First-principles data

Crystal & Symmetry & System & lab value & Functional & Remark & Result \\
\hline
BaSb & P-62m & holes & - & r2SCAN with spin–orbit coupling & The undoped crystal's own electrons and holes change the coefficient by 10 μV/K or more up to 10¹⁹ per cm³ at 600 K and up to 10²⁰ at 900 K, and the second set's often at heavier doping and lower temperature too. Those values, of which some even have their sign reversed, hang on the gap, and on giving electrons and holes the same relaxation time. r2SCAN usually makes a gap too narrow. HSE06 gives these bands a gap of 0.50 eV & highest power factor over relaxation time (300 K) 3.1 ×10¹⁰ W/(m K² s); highest power factor over relaxation time (600 K) 7.3 ×10¹⁰ W/(m K² s); highest power factor over relaxation time (900 K) 10 ×10¹⁰ W/(m K² s) \\
Cs$_{2}$Ti(IO$_{3}$)$_{6}$ & R$\bar{3}$ & - & - & r²SCAN & - & electron effective mass 7.30 electron masses \\
AlIn$_2$Pd$_3$Zr$_3$ & Amm2 & - & - & r²SCAN & - & field gradient Vzz (In) -5.98 ×10²¹ V/m²; field gradient's asymmetry (In) 0.96; quadrupole coupling size (In) 112 MHz; highest NQR line (In) 17.2 MHz; field gradient Vzz (Al) 0.54 ×10²¹ V/m²; field gradient's asymmetry (Al) 0.64 \\
IrZnLa$_2$O$_6$ & P2$_1$/c & - & - & r²SCAN & - & electrons per atom (filled shells, La 5d) 1.1; band centre from the valence band top (filled shells, La 5d) -4.24 eV; electrons per atom (filled shells, La 4f) 0.2; band centre from the valence band top (filled shells, La 4f) -3.10 eV; electrons per atom (filled shells, Zn 3d) 9.9; band centre from the valence band top (filled shells, Zn 3d) -5.88 eV \\
Ag$_2$Ca & Cmcm & - & Ag2Ca (Imma): formation enthalpy = -72 kJ/mol (by solution calorimetry) & r²SCAN & - & formation energy -0.25 eV per atom \\
Y$_3$CaS$_4$ & Pmmm & - & - & r²SCAN & - & nearest neighbours (Y–S) 2.72 Å; nearest neighbours (Ca–S) 2.77 Å \\
Al$_2$Ca$_4$Ge$_2$AsP & Pm & - & - & HSE06 & doubtful & extinction coefficient at 589 nm 0.735 \\
AlZnRh$_2$ & Fm$\bar{3}$m & +2% uniaxial strain along [001], other dimensions held & - & LDA & without LO-TO splitting & highest zone-center phonon 314 cm⁻¹ \\
ScLuTe$_2$BrCl & Pmm2 & +3% biaxial strain in the (001) plane, other dimensions held & - & LDA & - & energy relative to the unstrained cell 15.51 meV/atom; mean in-plane stress, positive in tension 2.843 GPa \\
Bi3In2Se7I & Pnma & - & - & GLLB-SC & - & calculated excess of the least direct gap over the band gap in GLLB-SC 0.00 eV \\
Ba2ZnSeO6 & Fm-3m & - & - & HSE06 & - & calculated smallest direct gap 1.461 eV; shear modulus (Hill average) 51.28 GPa; Young's modulus (Hill average) 136.3 GPa; elastic constant C11 156.6 GPa; elastic constant C12 121.5 GPa; elastic constant C44 101.2 GPa \\
Hf2MoNi & Fm-3m & - & - & r²SCAN & - & nearest neighbours (Hf–Mo) 2.80 Å; nearest neighbours (Hf–Ni) 2.80 Å \\
Mo$_4$AlTe$_4$Se$_4$ & F$\bar{4}$3m & - & - & r²SCAN & - & electron effective mass 9.00 electron masses \\
Mg3BiSb5 & I212121 & - & - & HSE06 & - & calculated band gap 1.19 eV \\
K3Ca2BiO6 & C2/m & - & - & r²SCAN & - & electrons per atom (filled shells, O 2p) 5.2; band centre from the valence band top (filled shells, O 2p) -0.95 eV \\
rhombohedral AlF$_3$ & - & fluorine-site chlorine (Cl$_{\mathrm{F}}$) & - & HSE06 & further charges may be stable & transition level above valence band (+2/+1) 1.01 eV; transition level below conduction band (+2/+1) 9.51 eV; transition level above valence band (+1/0) 2.30 eV; transition level below conduction band (+1/0) 8.22 eV \\
Ga$_6$Mn$_2$Hf$_3$ & Pmmn & (010) face, Ga termination above Hf & - & r²SCAN & - & work function 4.43 eV \\
ZnBeS$_2$ & P$\bar{4}$m2 & +3% biaxial strain in the (001) plane & - & GGA-PBEsol & - & volume 17.0 Å³ per atom \\
In$_2$SbP & P$\bar{4}$m2 & - & - & GGA-PBEsol & - & bulk modulus 52 GPa \\
GaSrAsO & P6$_3$mc & - & - & r²SCAN & - & vibrational free energy (50 K) 40 meV/atom; vibrational free energy (100 K) 37 meV/atom; vibrational free energy (200 K) 20 meV/atom; vibrational free energy (298 K) -6 meV/atom; vibrational free energy (600 K) -129 meV/atom; vibrational free energy (1000 K) -349 meV/atom \\
CdBaS$_2$ & Pnma & - & - & G0W0@r2SCAN (with r2SCAN's spin-orbit coupling added) & - & calculated excess of the least direct gap over the band gap by G0W0 with spin-orbit coupling 0.00 eV \\
Sn$_3$MgCu$_2$S$_8$ & R$\bar{3}$m & negative charge carriers (e⁻) & - & HSE06 with spin–orbit coupling & - & highest power factor over relaxation time (300 K) 9.3 ×10¹⁰ W/(m K² s); highest power factor over relaxation time (600 K) 24 ×10¹⁰ W/(m K² s); highest power factor over relaxation time (900 K) 41 ×10¹⁰ W/(m K² s) \\
Sn$_2$CoMg$_2$ & P2$_1$/m & - & - & r²SCAN & - & volume 21.0 Å³ per atom \\
Zn$_4$MnMgSe$_6$ & P$\bar{6}$ & - & - & r²SCAN & - & volume 23.2 Å³ per atom \\